r2SCAN+rVV10 gives FrTl2Cl3 (I4/mmm) a m*_DOS (electrons) of 2.4 mₑ, an effective conduction band density of states (300 K) of 9.3e+19 per cm³, an energy difference between the first and second conduction bands of 0.00 eV, a hole mass of 0.96 mₑ, a valence-band density-of-states effective mass of 2.2 mₑ and an effective density of states in the valence band at 300 K of 8e+19 per cm³.

r2SCAN+U predicts that TlCoCl3 (Pbca, #61) has a m*_DOS (electrons) of 22 mₑ, an effective conduction band density of states (300 K) of 2.6e+21 per cm³, a CB1–CB2 separation within the CBM spin channel of 0.00 eV, a hole mass of 3.8 mₑ, a valence-band density-of-states effective mass of 6.8 mₑ and an effective density of states in the valence band at 300 K of 4.5e+20 per cm³.

r2SCAN+rVV10 predicts that Rb2TeS2 (Cmc21) has a m*_DOS (electrons) of 1.8 mₑ, an effective conduction band density of states (300 K) of 6e+19 per cm³, an energy difference between the first and second conduction bands of 0.19 eV, a hole mass of 1.8 mₑ, a valence-band density-of-states effective mass of 2.4 mₑ and an effective density of states in the valence band at 300 K of 9.1e+19 per cm³.

r2SCAN+rVV10 predicts that CsCuZnS2 (Cmme) has a m*_DOS (electrons) of 0.43 mₑ, an effective conduction band density of states (300 K) of 7.1e+18 per cm³, an energy difference between the first and second conduction bands of 0.17 eV, a hole mass of 1.7 mₑ, a valence-band density-of-states effective mass of 3.7 mₑ and an effective density of states in the valence band at 300 K of 1.8e+20 per cm³.

r2SCAN+rVV10 predicts that 3R-MoS2 (R3m, #160) has a m*_DOS (electrons) of 4.5 mₑ, an effective conduction band density of states (300 K) of 2.4e+20 per cm³, an energy difference between the first and second conduction bands of 0.71 eV, a hole mass of 0.75 mₑ, a valence-band density-of-states effective mass of 0.75 mₑ and an effective density of states in the valence band at 300 K of 1.6e+19 per cm³. Experiment gives MoS2 (2H, P63/mmc) a hole mass of 0.8 m_e (in the basal plane, 20 K, ARPES).

DFT (r2SCAN) gives K3Tl3SnO8 (R-3m, #166) a m*_DOS (electrons) of 0.36 mₑ, an effective conduction band density of states (300 K) of 5.4e+18 per cm³, an energy difference between the first and second conduction bands of 2.33 eV, a hole mass of 2.2 mₑ, a valence-band density-of-states effective mass of 2.5 mₑ and an effective density of states in the valence band at 300 K of 9.8e+19 per cm³.

r2SCAN+U+rVV10 gives C2H9MnNO7P2 (Cc, #9) a m*_DOS (electrons) of 0.70 mₑ, an effective conduction band density of states (300 K) of 1.5e+19 per cm³, a CB1–CB2 separation within the CBM spin channel of 0.47 eV, a valence-band density-of-states effective mass of 15 mₑ, an effective density of states in the valence band at 300 K of 1.5e+21 per cm³ and a VB1–VB2 splitting in the spin channel of the VBM of 0.00 eV.

r2SCAN+U+rVV10 gives MnO2 (R-3m, #166) a m*_DOS (electrons) of 2.0 mₑ, an effective conduction band density of states (300 K) of 7.3e+19 per cm³, a CB1–CB2 separation within the CBM spin channel of 1.07 eV, a separation between the spin-up and spin-down conduction band minima of 0.63 eV, a hole mass of 3.8 mₑ and a valence-band density-of-states effective mass of 13 mₑ.

DFT (r2SCAN) gives TlSrF3 (R3c, #161) a m*_DOS (electrons) of 1.3 mₑ, an effective conduction band density of states (300 K) of 3.6e+19 per cm³, an energy difference between the first and second conduction bands of 0.85 eV, a hole mass of 4.5 mₑ, a valence-band density-of-states effective mass of 12 mₑ and an effective density of states in the valence band at 300 K of 1.1e+21 per cm³.

r2SCAN+rVV10 predicts that Tl2Ag2USe4 (C2/m, #12) has a m*_DOS (electrons) of 4.7 mₑ, an effective conduction band density of states (300 K) of 2.6e+20 per cm³, a CB1–CB2 separation within the CBM spin channel of 0.14 eV, a separation between the spin-up and spin-down conduction band minima of 0.21 eV, a hole mass of 2.1 mₑ and a valence-band density-of-states effective mass of 3.1 mₑ.

r2SCAN+rVV10 gives ordered Cs0.625Rb0.375Cl (R-3m, #166) a m*_DOS (electrons) of 0.42 mₑ, an effective conduction band density of states (300 K) of 6.9e+18 per cm³, an energy difference between the first and second conduction bands of 0.39 eV, a hole mass of 2.4 mₑ, a valence-band density-of-states effective mass of 14 mₑ and an effective density of states in the valence band at 300 K of 1.3e+21 per cm³.

DFT (r2SCAN) predicts that Eu(OH)At (Pnma, #62) has a m*_DOS (electrons) of 0.16 mₑ, an effective conduction band density of states (300 K) of 1.6e+18 per cm³, a CB1–CB2 separation within the CBM spin channel of 0.72 eV, a separation between the spin-up and spin-down conduction band minima of 0.36 eV, a valence-band density-of-states effective mass of 37 mₑ and an effective density of states in the valence band at 300 K of 5.6e+21 per cm³.